Computed values

rev-vdW-DF2 predicts that wurtzite ZnS (ε_biax = -1% in the (11-20) plane) has an electron effective mass of 0.18 electron masses. When unstrained ZnS (P63mc) is measured, the electron mass is 0.28 m_e (experimental value quoted from Madelung's 1992 compilation). r²SCAN predicts that LaTa2O6 in Pmma has a volume of 13.9 Å³ per atom. r²SCAN predicts that hexagonal Rh3SrSi2 in P6/mmm, #191 has a density of 7.51 g/cm³, a cohesive energy of 5.51 eV/atom and a states at Fermi level of 0.29 per eV per atom. PBE predicts that B1 NaF (ε = +2% along [111], all other strain components zero) has an energy relative to the unstrained cell of 1.301 meV/atom and a uniaxial stress, positive in tension of 1.588 GPa. SevenNet-0+D3(BJ) (machine-learned potential) gives a sheet of BO2N in Pmm2 (1 layer) a cleavage energy of 0.09 J/m². HSE06 predicts that monoclinic AlTeI in P2_1/m, #11 has a calculated band gap of 2.32 eV. r²SCAN gives rhombohedral Ga3Si5P2 in R3m, #160 a density of 3.33 g/cm³, a cohesive energy of 4.01 eV/atom and a states at Fermi level of 0.174 per eV per atom. HSE06 predicts that cubic PbCdCs2F6 in Fm-3m, #225 has a calculated smallest direct gap of 5.930 eV. r²SCAN predicts that orthorhombic Pt2BaO4 in Pnma, #62 has a density of 8.86 g/cm³, an energy above competing phases of 37 meV/atom and a cohesive energy of 4.89 eV/atom. r²SCAN predicts that orthorhombic BaP2O6 in Pna2_1, #33 has a formation energy of -2.73 eV per atom. r²SCAN gives orthorhombic MoO3·H2O in Cmc2_1, #36 an electronic permittivity of 4.02. HSE06 gives KBiF4 in P21 a calculated least direct gap of 6.64 eV. r²SCAN gives the (001) surface plane of tetragonal ScPa9 in P4/nmm, #129 a work function of 3.14 eV. phonons alone in r²SCAN, at 300 K gives tetragonal CuHfSiP in P4/nmm, #129 a mean free path of electrons at 300 K in r2SCAN of 21.6 nm. r²SCAN+rVV10 gives monoclinic Y2BrCl5 in P2_1/m, #11 a formation energy of -2.57 eV per atom. LDA predicts that a sheet of PbSnO2 in P4mm (4 layers) has a cleavage energy of 0.75 J/m². PBEsol predicts that ilmenite TiCdO3 has a volume of 11.8 Å³ per atom. Experiment gives it a volume of 11.85 Å³/atom (diffraction). LDA predicts that hexagonal MoVC2 in P6_3/mmc, #194 has a depth of absorption at 30.4 nm by TDDFT of 11.5 nm, a depth of absorption at 58.4 nm by TDDFT of 5.4 nm, a reflectance at 30.4 nm by TDDFT of 1.14 % and a reflectance at 58.4 nm by TDDFT of 27.4 %. r²SCAN predicts that orthorhombic CdNaAs in Pca2_1, #29 has a calculated band gap of 0.68 eV. PBEsol0 gives cubic GaP (under biaxial strain of +1.5% in the (001) plane, other dimensions fixed) a calculated band gap of 2.77 eV. Experiment gives unstrained GaP (F-43m) a band gap of 2.26 eV (300 K). LAK predicts that cubic TaKO3 (external pressure of 15 GPa) (remark: doubtful) has a hole mass (harmonic mean over directions) of 1.425 m_e. r²SCAN predicts that orthorhombic CoNaN in Cmcm, #63 has a density of 4.00 g/cm³ and a cohesive energy of 3.49 eV/atom. r²SCAN predicts that tetragonal Co4FeMnSi2 in P4/mmm, #123 has a density of 7.65 g/cm³, an energy above competing phases of -13 meV/atom, a cohesive energy of 4.99 eV/atom and a states at Fermi level of 0.18 per eV per atom. vdW-DF-cx gives orthorhombic AuAgCl2 in Pccm, #49 a density of 6.44 g/cm³.